{"compound": "monoclinic C12H12S4", "space_group": "P2_1/c, no. 14", "system": "6 GPa", "method": "DFT (LDA)", "volume [Å3/atom]": 7.8, "experiment": "C12H12S4 (P21/c) at ambient pressure: volume 10.66 Å³/atom (296 K, diffraction)"}
{"compound": "orthorhombic NbIrSi", "space_group": "Pnma, no. 62", "method": "PET-OMat-S (machine-learned potential)", "volume [Å3/atom]": 15.1, "experiment": "volume 14.76 Å³/atom (diffraction)"}
{"compound": "In4GaYN6", "space_group": "P3", "method": "DFT-PBEsol", "volume [Å3/atom]": 15.0}
{"compound": "monoclinic AuCuO", "space_group": "P2_1/m, no. 11", "method": "DFT-PBEsol", "volume [Å3/atom]": 14.7}
{"compound": "monoclinic Pb5HgSe6", "space_group": "C2/m, no. 12", "method": "DFT-HSE06", "volume [Å3/atom]": 28.5}
{"compound": "tetragonal MnRe3Ga4Si4", "space_group": "I4mm, no. 107", "system": "ε_[110] = -1.5%, uniaxial", "method": "DFT-PBEsol", "volume [Å3/atom]": 13.1}
{"compound": "tetragonal Mo8Ni", "space_group": "I4/mmm, no. 139", "method": "r2SCAN+rVV10", "volume [Å3/atom]": 15.1}
{"compound": "YCrOSe2", "space_group": "C2/m", "method": "DFT-r2SCAN", "volume [Å3/atom]": 17.6}
{"compound": "triclinic Ag7IrF12", "space_group": "P-1, no. 2", "method": "DFT-r2SCAN", "volume [Å3/atom]": 14.0}
{"compound": "triclinic (NO2)2Zr4(NO3)(PO4)2(OH)F10", "space_group": "P1, no. 1", "method": "DFT-r2SCAN", "volume [Å3/atom]": 17.3}
{"compound": "monoclinic Ca2ScRuO6", "space_group": "C2/m, no. 12", "method": "DFT-HSE06", "volume [Å3/atom]": 11.9}
{"compound": "trigonal Ti6Ga2N", "space_group": "P-3m1, no. 164", "method": "DFT-r2SCAN", "volume [Å3/atom]": 14.8}
{"compound": "tetragonal ScZrRh2", "space_group": "P4/mmm, no. 123", "method": "DFT (LDA)", "volume [Å3/atom]": 16.3}
{"compound": "C7H6ClNO2", "space_group": "P-1", "system": "at 1.5 GPa", "method": "rVV10", "volume [Å3/atom]": 9.4, "experiment": "C7H6ClNO2 (P-1) at ambient pressure: volume 10.99 Å³/atom (293 K, diffraction)"}
{"compound": "monoclinic K2ZrSe2S", "space_group": "C2/c, no. 15", "method": "r2SCAN+rVV10", "volume [Å3/atom]": 30.7}
{"compound": "orthorhombic NiRhIr2", "space_group": "Pmm2, no. 25", "method": "DFT-r2SCAN", "volume [Å3/atom]": 13.3}
{"compound": "hexagonal Ti3Sn", "method": "BEEF-vdW", "volume [Å3/atom]": 18.0}
{"compound": "orthorhombic Cs2KNaOI2", "space_group": "Immm, no. 71", "system": "+2.4% biaxial strain parallel to (001)", "method": "PET-OMat-S (machine-learned potential)", "volume [Å3/atom]": 41.0}
{"compound": "tetragonal Ag2AlBS4", "space_group": "I-4, no. 82", "system": "-0.75% biaxial strain parallel to (001)", "method": "DFT-r2SCAN", "volume [Å3/atom]": 18.6}
{"compound": "hexagonal CaCuAl", "space_group": "P-62m, no. 189", "method": "mBEEF", "volume [Å3/atom]": 20.2}
{"compound": "Mo2Al3", "space_group": "Fdd2", "method": "DFT-r2SCAN", "volume [Å3/atom]": 15.0}
{"compound": "orthorhombic Ti2MoAl", "space_group": "Ama2, no. 40", "method": "DFT-PBEsol", "volume [Å3/atom]": 15.6}
{"compound": "LaIrGaSi", "space_group": "Cmcm", "method": "mBEEF", "volume [Å3/atom]": 19.8}
{"compound": "monoclinic Ba2InSbP", "space_group": "P2_1/m, no. 11", "method": "r2SCAN+rVV10", "volume [Å3/atom]": 36.3}